Task: estimate the HSE06 result for monoclinic Lu2Te4O11 [C2/c] (remark: without LO-TO splitting).
Answer: highest Γ-point phonon frequency 810 cm^-1

Q: What does r²SCAN shifted to the HSE06 gap give for orthorhombic SnAg2GeS4 [Ama2]?
A: The refractive index at 589 nm for light polarized along a is 3.18, the refractive index n_b at 589 nm is 2.97 and the n_c(589 nm) is 2.96.

Task: estimate the r²SCAN result for orthorhombic SnRbH3 [Pnma].
Answer: VB1–VB2 splitting 0.00 eV

Q: What does r²SCAN give for IrPt2Au [R-3m]?
A: The density of states at the Fermi level with spin-orbit coupling is 0.93 per eV per atom.

Q: What does r²SCAN+rVV10 give for monoclinic CrBiBPTe6 [P21] (remark: the magnetic order is undecided)?
A: The largest atomic magnetic moment is 3.35 Bohr magnetons, the magnetic polarization J is 0.14 T, the abs(P(E_F)) is 45 % and the min(E_non-FM) − E_FM is 0.0 meV per magnetic atom.

Task: estimate the HSE06 result for tetragonal MgCsSb [P4/nmm].
Answer: theoretical energy gap 1.34 eV

Q: What does r²SCAN give for tetragonal Ru3FeLa4As4O4 [P-42m]?
A: The rigidity modulus is 51.2 GPa, the modulus of elasticity in tension is 131 GPa, the lateral contraction ratio ν is 0.28, the ρ_calc is 7.31 g cm⁻³, the bulk modulus (K) is 96.6 GPa and the universal anisotropy index A^U is 0.52.

Task: estimate the r²SCAN result for ZnInGa [C2/m].
Answer: volume per atom 19.9 Å³/atom

Task: estimate the r²SCAN result for the tetragonal Sn2Rh(100) surface [I4/mcm] (outermost layer Sn, subsurface Rh).
Answer: directionally averaged tensile surface stress 0.4 N/m

Task: estimate the HSE06 result for monoclinic (NH4)2SrFe(CN)6 [P21/c].
Answer: ε_inf 2.62, real part of the refractive index 1.62, Δn 0.011, below-bandgap Fresnel reflectance 0.056 and α_el 24.7 Å³ per formula unit

Task: estimate the r²SCAN shifted to the HSE06 gap result for rhombohedral MgCsAsO4 [R-3].
Answer: n_o(589 nm) 1.67 and n_c(589 nm) 1.66

Task: estimate the r²SCAN result for the orthorhombic NiSbF(010) surface [Pmmn] (outermost layer NiSbF, subsurface NiSbF).
Answer: directionally averaged tensile surface stress -2.3 N/m

Q: What does vdW-DF-C09 give for 1T-palladium diselenide?
A: The lowest Γ-point phonon frequency excluding acoustic modes (imaginary reported as negative) is 123.1 cm^-1.

Task: estimate the r²SCAN result for monoclinic Mo5W2 [C2/m].
Answer: mean atoms-in-molecules (AIM) charge on W -0.12 e and mean atoms-in-molecules (AIM) charge on Mo 0.05 e

Task: estimate the r²SCAN result for orthorhombic AlWB4 [Immm].
Answer: density of states at the Fermi level with spin-orbit coupling 0.32 per eV per atom and cohesive energy E_c including the spin-orbit interaction 6.09 eV per atom

Task: estimate the r²SCAN+rVV10 result for triclinic C18H12AuS12 [P-1].
Answer: Im ε_inter at ħω = 0.5 eV 2.3, Im ε_inter at ħω = 0.75 eV 3.0, Im ε_inter at ħω = 1 eV 4.4, Im ε_inter at ħω = 1.25 eV 1.4, Im ε_inter at ħω = 1.5 eV 0.84 and Im ε_inter at ħω = 2 eV 0.22

Task: estimate the r²SCAN result for cubic CsYSe2O6 [Pa-3].
Answer: ε_inf 3.20, ionic dielectric constant ε_ion 6.00, real part of the refractive index 1.79, Δn 0.000, below-bandgap Fresnel reflectance 0.080 and α_el 17.5 Å³ per formula unit

Task: estimate the PBEsol+DMFT result for Co2Cu5 [C2/m].
Answer: largest lasting magnetic moment of any d shell in the paramagnetic regime 0.896 Bohr magnetons, instantaneous d-shell moment (maximum over sites) 1.616 Bohr magnetons and ratio of the quasiparticle effective mass to the band mass 2.346

Q: What does HSE06 + SOC give for free holes in monoclinic silver isocyanate [P21/m]?
A: The thermopower at 900 K for a doping level of 1e+18 cm⁻³ is 768 μV/K, the thermopower at 900 K for a doping level of 1e+19 cm⁻³ is 570 μV/K, the thermopower at 900 K for a doping level of 1e+20 cm⁻³ is 372 μV/K and the thermopower at 900 K for a doping level of 1e+21 cm⁻³ is 180 μV/K.

Task: estimate the r²SCAN result for the trigonal PrLi3Sb2(01-11) surface [P-3m1] (outermost layer Li, subsurface Li and Sb and, on the other side, outermost layer Li, subsurface Sb).
Answer: averaged surface energy E_surf 0.60 J/m² and mean tensile surface stress averaged over in-plane directions 0.4 N/m

Q: What does r²SCAN+rVV10 give for orthorhombic InPb2Tl2Br7 [Imm2]?
A: The V_zz(Tl) is -1.49 ×10²¹ V/m², the thallium electric field gradient (EFG) asymmetry parameter is 0.74, the V_zz(Pb) is -10.7 ×10²¹ V/m², the lead electric field gradient (EFG) asymmetry parameter is 0.77, the V_zz(In) is -2.63 ×10²¹ V/m² and the indium electric field gradient (EFG) asymmetry parameter is 0.50.

Q: What does HSE06 give for K2NaAs [P63/mmc]?
A: The theoretical energy gap is 0.80 eV.

Q: What does HSE12s give for hexagonal RuNbZrC [P-6m2]?
A: The theoretical energy gap is 0.00 eV.

Q: What does HSE06 on a learned potential's paths give for migration of the Te interstitial in cubic Cd3MgTe4 [P-43m] (path: the easiest)?
A: The E_mig is 0.13 eV.

Task: estimate the r²SCAN result for Pd6Au2In [C2/m].
Answer: Im ε_inter at ħω = 3 eV 10 and Im ε_inter at ħω = 5 eV 5.3

Task: estimate the HSE06 result for orthorhombic CsVO8N2 [P212121].
Answer: theoretical minimum direct band gap 3.16 eV and theoretical E_g (with SOC) 3.16 eV

In experiments on CsMgCl3 (P63/mmc) at ambient pressure, the band gap is 8.5 eV.
Task: estimate the PBEsol result for cubic perovskite CsMgCl3 [Pm-3m] (at 1 GPa).
Answer: theoretical direct band gap 4.492 eV

Task: estimate the r²SCAN+rVV10 result for tetragonal aluminum thiophosphate [P-42c] (at 300 K).
Answer: median free path of the heat carriers 14 nm, median group velocity of heat-carrying phonons 3.9 km s⁻¹ and τ_median of heat-conducting phonons 3.1 ps

Q: What does r²SCAN give for rhombohedral NaZnInS3O12 [R3c]?
A: The mean atoms-in-molecules (AIM) charge on Na is 0.92 e, the mean atoms-in-molecules (AIM) charge on Zn is 1.54 e, the mean atoms-in-molecules (AIM) charge on In is 2.18 e, the mean atoms-in-molecules (AIM) charge on S is 4.13 e and the mean atoms-in-molecules (AIM) charge on O is -1.42 e.

Q: What does r²SCAN shifted to the HSE06 gap give for CuAuSe3S [P21/m]?
A: The theoretical E_onset − E_g is 0.74 eV, the direct-transition absorption onset at α = 10 × 10⁴ cm⁻¹ is 1.59 eV, the 589 nm absorption coefficient due to k-conserving transitions is 57 per μm and the limiting efficiency of a 0.5-micrometre-thick solar cell based on the direct absorption spectrum is 9.3 %.

Q: What does r²SCAN give for monoclinic SrP5 [P21/m]?
A: The density of states at the Fermi level is 0.36 per eV per atom.

Q: What does r²SCAN give for tetragonal Ir3RhLa2P4 [P-4m2]?
A: The theoretical E_g (with SOC) is 0.00 eV.